Computed values

When Er-211 (Er-211) is calculated with r²SCAN+D4, the volume is 13.2 Å³/atom. When it is measured, the volume is 13.53 Å³/atom (diffraction). When Fe6ZnGe [P-6m2, #187] is calculated with DFT (r2SCAN), the volume is 12.2 Å³/atom. When MgYNi2 [P63/mmc, #194] is calculated with DFT (r2SCAN), the volume is 17.1 Å³/atom. We ran HISS on W7Ru [C2/m, #12] and found that its volume is 15.4 Å³/atom.